Simulation summary

Within r2SCAN+rVV10, monoclinic InLiI$_{4}$ [P2$_{1}$/c] is found to have an atomic volume of 38 Å³ per atom. Experiment gives it a volume of 40.04 Å³/atom (diffraction).
Within DFT (r2SCAN), Ba2LaPaO6 [P21/c] is found to have a conduction-band effective mass of 35.00 m0.
La$_{Ca}$ in orthorhombic SnCa$_{2}$ (4c position, (x, y, z) = (0.02, 0.25, 0.18)) was studied in r2SCAN with HSE06 band edges (remark: further charges may be stable), where its number of unpaired electrons per defect of charge +1 equals 0.00 and its number of unpaired electrons per defect of charge 0 equals 1.
monoclinic RuSc$_{2}$FeTe$_{6}$ [Pm] was studied in r2SCAN+rVV10, where its enthalpy of formation equals -0.8 eV per atom.
rhombohedral AmLi$_{7}$O$_{6}$ [R3] was studied in DFT (r2SCAN), where its ΔE$_{hull}$ equals 24 meV/atom, its cohesive energy equals 4.35 eV per atom, its crystallographic density D$_{x}$ equals 4.63 g/cc and its formation energy per atom including spin-orbit coupling equals -2.223 eV per atom.
Within DFT (r2SCAN), hexagonal Zn$_{2}$Ni$_{3}$La [P6/mmm] is found to have a ρλ along the worst axis of 19.4 ×10⁻¹⁶ Ω m².
Within DFT (r2SCAN), cubic ZnAuAgHf [F-43m] is found to have a shear modulus μ of 24.2 GPa, a Young's modulus E of 68.8 GPa, a Poisson ratio of 0.42, a crystallographic density D$_{x}$ of 13.2 g/cc, an inverse volume compressibility of 142 GPa and an elastic anisotropy (universal index) of 13.
Al vacancy in Ga3Al2P3S3 [Pmm2] was studied in r2SCAN with HSE06 band edges, where its zero-phonon transition energy for hole capture by the q = -2 defect equals 1.61 eV, its Franck-Condon shift d$_{FC}$ for capture of a hole by a center of charge -2 equals 1.09 eV, its average vibrational quantum for hole capture by a center of charge -2 equals 10 meV, its HR factor S, lower limit (h⁺ capture, charge state -2) equals 112.5 and its classical NMP hole-capture barrier (initial charge state -2) equals 0.06 eV.
Ba3Pd4In4 [I-43m] was studied in DFT (r2SCAN), where its number of 5p electrons per barium atom in filled states equals 5.9, its E$_{F}$-referenced center of mass of the occupied Ba 5p partial DOS equals -14.08 eV, its number of 4d electrons per palladium atom in filled states equals 9.4, its E$_{F}$-referenced center of mass of the occupied Pd 4d partial DOS equals -2.95 eV, its number of 5s electrons per indium atom in filled states equals 1.5 and its E$_{F}$-referenced center of mass of the occupied In 5s partial DOS equals -5.46 eV.
SrBi2Al2O7 [R32] was studied in DFT (r2SCAN), where its highest polar LO phonon frequency equals 948 cm⁻¹.
Within r2SCAN+D3(BJ), HfSnSe2Te2 [P3m1] is found to have a mean density of states in a window of roughly ±0.4 eV centred on E$_{F}$ of 0.191 states/eV per atom.
Within DFT (PBEsol), LuFe4B [P6/mmm] is found to have an EPC constant λ for minority-spin electrons of 0.66 and an electron–phonon transport coupling constant λ$_{tr}$ for minority-spin carriers of 0.66.
Within r2SCAN+rVV10, the monoclinic Ge$_{4}$SiSe$_{6}$(111) surface [Cc] is found to have a γ$_{surf}$ of 0.3 J m⁻².
cubic Co$_{2}$BeO$_{4}$ [Fd-3m] (temperature: 300) was studied in hybrid DFT (HSE06), where its lattice part of the thermal conductivity parallel to c at 300 K (Boltzmann transport theory, HSE06 hybrid DFT) equals 75.90 W/(m·K).
Within r2SCAN+U+rVV10, trigonal Mn$_{3}$SeI$_{7}$ [P3m1] is found to have a total magnetic moment per atom of 1.1 μB per atom.
Within DFT (PBEsol), monoclinic Au$_{3}$PSSe$_{3}$ [Cm] is found to have an atomic volume of 23 Å³ per atom.